NaHf4Tc3Au2 (P4/mmm, tetragonal)
functional: DFT (r2SCAN)
enthalpy of formation: -0.52 eV atom⁻¹

LiFeW3Cl12 (P2, monoclinic)
functional: r2SCAN+U+rVV10
mass per unit volume: 4.43 g/cm3
energy above the convex hull of competing phases: 10 meV/atom

Li2SrCd2 (I4/mmm, tetragonal)
functional: r2SCAN+rVV10
total solar absorptance of a smooth, flat surface: 22 %
−ε1/ε2 at 300 nm: 0.80

MgPdF6 (P-1)
functional: r2SCAN+rVV10
mean atomic volume: 12.2 Å³/atom
expt.: MgPdF6 (R-3): volume 12.06 Å³/atom (diffraction)

Cu3S2 (P63/mmc, hexagonal)
functional: DFT (r2SCAN)
enthalpy of formation: -0.23 eV atom⁻¹

BaMg2IrH8 (Pmmm, orthorhombic)
functional: DFT (r2SCAN)
theoretical energy band gap: 0.00 eV

Fe2GeS4 (Pmn21, orthorhombic)
functional: DFT (r2SCAN)
enthalpy of formation: -0.47 eV atom⁻¹

Al(N3)3 (R-3)
functional: DFT (r2SCAN)
mean atomic volume: 20.2 Å³/atom

half-Heusler TiNiSi
functional: WC
hole eff. mass (directional harmonic avg.): 1.148 m₀

CaRh3B2 (P6/mmm, hexagonal)
functional: r2SCAN with the coupling to phonons
Sommerfeld constant γ from r2SCAN: 2.70 mJ/(mol K²)

Li2Mg4Hf9N14 (P-3m1, trigonal)
functional: r2SCAN+rVV10
width of the transparency window above the lowest plasmon: 0.95 eV
photon-energy span of the hyperbolic band: 0.25 eV
chroma C*: 36
L* colour parameter: 48
color coordinate a*: 36
colour coordinate b*: 1

K7O2Br3 (I4/mmm)
functional: HISS
band gap calculated with HISS: 2.80 eV
theoretical Eg^dir − Eg (HISS): 0.00 eV

body-centered cubic K
functional: DFT (PBE)
average DOS within approximately ±0.2 eV of the Fermi level: 0.726 states/eV per atom
Fermi-surface average of vF: 8.467 10⁵ m/s

SiCH6 (R3, rhombohedral)
functional: r2SCAN+D4
enthalpy of formation: -0.12 eV atom⁻¹

TaRhCo2 (P4/mmm, tetragonal)
functional: DFT (PBEsol)
lowest optical phonon frequency at Γ (imaginary shown as negative): 139.0 cm-1
phonon-induced electrical resistivity parallel to the basal plane at 300 K: 11.38 μΩ·cm
phonon-induced electrical resistivity in the c direction at 300 K: 10.35 μΩ·cm
electron-phonon interaction constant lambda: 0.198
electronic MFP λe (T = 300 K): 10.40 nm

Ba3Pb3V4O16 (R3, rhombohedral)
functional: DFT (r2SCAN)
enthalpy of formation: -2.60 eV atom⁻¹